Calculated properties

r²SCAN+rVV10 run on trigonal NaMgScBr6 [P-31c] finished: m* of holes parallel to the (001) plane = 13 m_e, hole effective mass along c = 0.96 m_e
DFT (LDA) run on trigonal Al2B4As3Sb3 [P3m1] finished: hole conductivity effective mass (directional harmonic mean) = 0.276 m_e
DFT-r2SCAN run on KNiIO6 [P312] finished: vibrational Helmholtz free energy at 50 K = 74 meV per atom, vibrational Helmholtz free energy at 100 K = 73 meV per atom, vibrational Helmholtz free energy at 200 K = 64 meV per atom, vibrational Helmholtz free energy at 298 K = 49 meV per atom, vibrational Helmholtz free energy at 600 K = -31 meV per atom, vibrational Helmholtz free energy at 1000 K = -191 meV per atom
DFT-HSE06 run on trigonal Zn4Ta2O9 [P-3c1] finished: formation energy per atom = -2.2 eV per atom
DFT-r2SCAN run on trigonal LaScGeN2O2 [P3m1] (remark: doubtful: the cell is unstable against strain in DFT) finished: elastic constant C11 = 134.0 GPa, elastic constant C12 = 87.16 GPa, elastic constant C13 = 83.37 GPa, elastic constant C33 = 246.4 GPa, elastic constant C44 = -6.94 GPa
DFT-r2SCAN run on γ-iron disilicide, +1.5% biaxial strain in the (111) plane finished: volume per atom = 13 Å3/atom [experimental value: unstrained FeSi2 (P4/mmm): volume = 12.47 Å³/atom (diffraction)]
DFT-r2SCAN run on hexagonal KMo3Te3 [P63/m], (10-10) facet finished: r2SCAN E_ads(NH3, molecular) = -0.48 eV
r²SCAN with HSE06 band edges run on marcasite-type iron diphosphide, vacancy on the Fe sublattice, in the growth that favours it most (remark: further charges may be stable) finished: ΔEf(q = +2) with the Fermi energy at the VBM = 1.40 eV, ΔEf(q = +1) with the Fermi energy at the VBM = 1.90 eV, ΔEf(q = 0) with the Fermi energy at the VBM = 2.57 eV
DFT-r2SCAN run on orthorhombic Li4AlBO2N2 [Pmmn], (101) facet finished: E_surf = 0.8 J m-2
DFT-r2SCAN run on α-aluminium phosphate finished: peak electromechanical coupling k² of the shear thickness mode = 2.4 %, highest transverse thin-film piezoelectric coefficient e31,f = 0.19 C m⁻², largest energy harvesting figure of merit e31,f²/ε = 0.9 GPa
DFT-HSE06 run on SrEuZrTiO6 [F-43m] finished: calculated band gap Eg = 1.5 eV
SG4 run on hexagonal barium ruthenate [P63mc] finished: volume per atom = 14 Å3/atom [experimental value: BaRuO3 (R-3m): volume = 13.78 Å³/atom (diffraction)]
OFR2 run on rhombohedral CsRb2Au3Sb2 [R-3m] finished: calculated band gap Eg = 1.3 eV
DFT-r2SCAN run on RhInSb [F-43m] finished: unscreened intraband plasma energy = 5.79 eV, energy of the lowest plasmon mode = 14.09 eV, opaque-surface solar absorptance α_sol = 42 %, VLT (10 nm film) = 25 %, average interband ε₂ between 800 and 2500 nm = 17
r²SCAN+U shifted to the HSE06 gap run on trigonal CePaMoO6 [P-31c] finished: calculated energy difference ΔE (absorption onset minus band gap) = 0.14 eV, optical absorption edge at 10 μm⁻¹ (direct transitions only) = 1.59 eV, direct absorption coefficient at 589 nm = 35 per μm, theoretical maximum power conversion efficiency of a 0.5 μm thick solar cell from direct absorption = 24.7 %
r²SCAN+rVV10 run on Ba3SbAs [P21/c] finished: calculated minimum direct band gap = 0.95 eV, calculated E_gap with SO coupling = 0.81 eV